{"compound": "CaCd2Br6", "space_group": "C2/m", "method": "r2SCAN+rVV10", "energy above hull [meV/atom]": 9, "cohesive energy [eV/atom]": 2.99, "density [g/cm³]": 4.59}
{"compound": "1L-MoSSe/1L-WSi2N4", "method": "r2SCAN+rVV10 with HSE06 band edges", "remark": "this method failed a lab check: barrier for holes", "hole barrier from the lower sheet into the upper [eV]": -0.138}
{"compound": "Zn3AlAs3", "space_group": "#12", "method": "r2SCAN+rVV10", "density [g/cm³]": 5.08, "energy above competing phases [meV/atom]": 19, "cohesive energy [eV/atom]": 2.86}
{"compound": "La2Zn4Ga3Si", "space_group": "#115", "method": "r²SCAN", "remark": "metallic, and in good metals electrons carry most of the heat", "longitudinal sound speed [km/s]": 4.47, "transverse sound speed [km/s]": 2.44, "mean sound speed [km/s]": 2.72, "Debye temperature [K]": 302, "minimum lattice thermal conductivity [W/(m K)]": 0.72}
{"compound": "C10H16O2", "space_group": "#9", "method": "r2SCAN+rVV10", "bulk modulus [GPa]": 14}
{"compound": "K3AmO4", "space_group": "#13", "method": "r²SCAN", "nearest neighbours (Am–O) [Å]": 2.06, "nearest neighbours (K–O) [Å]": 2.59}
{"compound": "In8As7P", "space_group": "F-43m", "method": "r2SCAN+rVV10", "shear modulus [GPa]": 29, "Young's modulus [GPa]": 76}
{"compound": "ordered Sn0.25Si0.25Ge0.5", "space_group": "#160", "system": "at p = 2 GPa", "method": "r²SCAN", "volume [Å³/atom]": 24}
{"compound": "Sr3PdCu", "space_group": "#11", "method": "r²SCAN", "shear modulus [GPa]": 12.7, "Young's modulus [GPa]": 32.3, "Poisson ratio": 0.27, "density [g/cm³]": 4.31, "hydrostatic bulk modulus [GPa]": 23.4, "universal anisotropy index": 1.3}
{"compound": "nickel gallium oxide", "space_group": "#8", "experiment": "NiGa2O4 (alloy, Fd-3m): band gap = 3.8 eV (film, spectroscopic ellipsometry)", "method": "HSE", "calculated band gap [eV]": 3.1}
{"compound": "SrYScTe4", "space_group": "P2/m", "method": "r2SCAN + SOC", "remark": "The undoped crystal's own electrons and holes change the coefficient by 10 μV/K or more up to 10¹⁸ per cm³ at 600 K and up to 10¹⁹ at 900 K, and the second set's often at heavier doping and lower temperature too. Those values hang on the gap, and on giving electrons and holes the same relaxation time. r2SCAN usually makes a gap too narrow. HSE06 gives these bands a gap of 0.73 eV", "undoped conductivity over relaxation time (300 K) [×10¹⁸ per Ω m s]": 0.00078, "undoped conductivity over relaxation time (600 K) [×10¹⁸ per Ω m s]": 0.092, "undoped conductivity over relaxation time (900 K) [×10¹⁸ per Ω m s]": 0.59}
{"compound": "fergusonite gadolinium orthoniobate", "system": "under biaxial strain of +2% in the (001) plane", "method": "GGA-PBEsol", "largest spin moment on one atom [μB]": 6.881, "energy relative to the unstrained cell [meV/atom]": 5.370, "mean in-plane stress, positive in tension [GPa]": 3.163}
{"compound": "InSn", "space_group": "#221", "method": "r2SCAN+SOC", "energy of formation [eV/atom]": 0.1}
{"compound": "LaAuSn (10-12) surface", "space_group": "#186", "system": "terminated by Sn over Au and 2 La", "method": "r²SCAN", "work function [eV]": 3.7}
{"compound": "V2CSb", "space_group": "#194", "system": "under biaxial strain of +4.5% in the (0001) plane", "method": "PET-MAD-S 1.6 (machine-learned potential)", "energy relative to the unstrained cell [meV/atom]": 48.25, "mean in-plane stress, positive in tension [GPa]": 11.99}
{"compound": "La4Ni2TiSnO12", "space_group": "#11", "method": "a learned potential, harmonic, on a structure that the potential relaxed and DFT didn't", "lowest optical phonon at Γ (negative if imaginary) by a learned potential [cm⁻¹]": -77, "highest phonon at Γ without the LO shift by a learned potential [cm⁻¹]": 737, "lowest phonon among the waves that double the cell (negative if imaginary) by a learned potential [cm⁻¹]": -75, "most imaginary phonon (negative, or 0 if there is none) by a learned potential [cm⁻¹]": -77, "top of the phonon spectrum by a learned potential [cm⁻¹]": 738}